First-principles data

At the r2SCAN+rVV10 level, Na2UHf2Se6 (C2/m, No. 12) shows a net magnetization of 0.31 μ_B/atom.
At the DFT-r2SCAN level, U2SOTe2 (P-4m2) (1 + 1 superlattice) shows a net magnetization of 0.67 μ_B/atom.
According to DFT (LDA), NbFe2Pt (P4/mmm, No. 123) has a net magnetization of 0.65 μ_B/atom.
According to DFT-PBEsol, MoSi5Sn6 (P3m1, No. 156) (remark: doubtful: two programs disagree under PBEsol) has a net magnetization of 0.17 μ_B/atom.
According to r2SCAN+rVV10, Rb2TiTeO6 (R3) has a net magnetization of 0.00 μ_B/atom.
At the DFT-r2SCAN level, Hf4Zr3N (P6_322, No. 182) shows a net magnetization of 0.00 μ_B/atom.
At the DFT-HSE06 level, CrGa2 (P6/mmm, No. 191) shows a net magnetization of 1.30 μ_B/atom.
At the DFT-r2SCAN level, Ti4VIr3 (I4/mmm, No. 139) shows a net magnetization of 0.00 μ_B/atom.
According to r2SCAN+rVV10, Tl3CeTe3 (P2_1/m, No. 11) has a net magnetization of 0.00 μ_B/atom.
At the TASK level, β-YF3-type gadolinium trifluoride shows a net magnetization of 1.75 μ_B/atom. In experiments on it, the saturation moment per atom is 1.75 μB (powder, 2 K, VSM magnetometry).
According to DFT-r2SCAN, Ti3AlO (Pm-3m) has a net magnetization of 0.28 μ_B/atom.
At the DFT-r2SCAN level, Fe6IrGa (R-3m) shows a net magnetization of 2.17 μ_B/atom.
According to DFT-r2SCAN, MnNi2Zn(110) surface (Fm-3m, No. 225) (6.0 Å thick film) has a net magnetization of 1.22 μ_B/atom.
At the vdW-DF-cx level, srebrodolskite (dicalcium ferrite) (remark: in its own antiferromagnetic order) shows a net magnetization of 0.00 μ_B/atom.
At the r2SCANh level, BaTi2O3F4 (C2/m, No. 12) shows a net magnetization of 0.00 μ_B/atom.
According to DFT-r2SCAN, Cs3CuCd2F9 (C2/m, No. 12) has a net magnetization of 0.00 μ_B/atom.
At the DFT-r2SCAN level, CaPdF6 (R-3, No. 148) shows a net magnetization of 0.00 μ_B/atom.
According to r2SCAN+rVV10, pyrostilpnite (silver thioantimonite) has a net magnetization of 0.00 μ_B/atom.
At the r2SCAN+rVV10 level, Na3LaNp2Se6 (C2/m, No. 12) shows a net magnetization of 0.67 μ_B/atom.
According to r2SCAN+U, SrV4O10 (P-1, No. 2) has a net magnetization of 0.13 μ_B/atom.
At the DFT-r2SCAN level, CaBe8C3N2 (P-3m1, No. 164) shows a net magnetization of 0.00 μ_B/atom.
According to r2SCAN+rVV10, Na2SrTh2N4 (R-3m, No. 166) has a net magnetization of 0.00 μ_B/atom.
At the B3PW91 level, CuCrO2 (Cmcm) (-3% uniaxial strain along [100]) shows a net magnetization of 0.00 μ_B/atom.
According to DFT-r2SCAN, Ni2Mo6N9 (P6_3/mcm, No. 193) has a net magnetization of 0.00 μ_B/atom.
According to r2SCAN+rVV10, CrSiSe3 (R-3, No. 148) has a net magnetization of 0.00 μ_B/atom.
At the DFT-r2SCAN level, Nb2HgC (P-3m1, No. 164) shows a net magnetization of 0.00 μ_B/atom.
At the DFT-r2SCAN level, Zr6MnGa2 (P-62m, No. 189) shows a net magnetization of 0.00 μ_B/atom.
According to r2SCAN+U+rVV10, NiZrSnO6 (P321, No. 150) has a net magnetization of 0.00 μ_B/atom.
At the DFT-r2SCAN level, A15 iron (Pm-3n, No. 223) shows a net magnetization of 2.68 μ_B/atom. In experiments on Fe (Im-3m), the saturation moment per atom is 2.217 μB.
At the r2SCAN+U level, CaTi2O4 (Cmcm, No. 63) shows a net magnetization of 0.00 μ_B/atom.
According to r2SCAN+rVV10, PtInAs (F-43m, No. 216) has a net magnetization of 0.00 μ_B/atom.
At the DFT-PBEsol level, ScZr (P-6m2) shows a net magnetization of 0.00 μ_B/atom.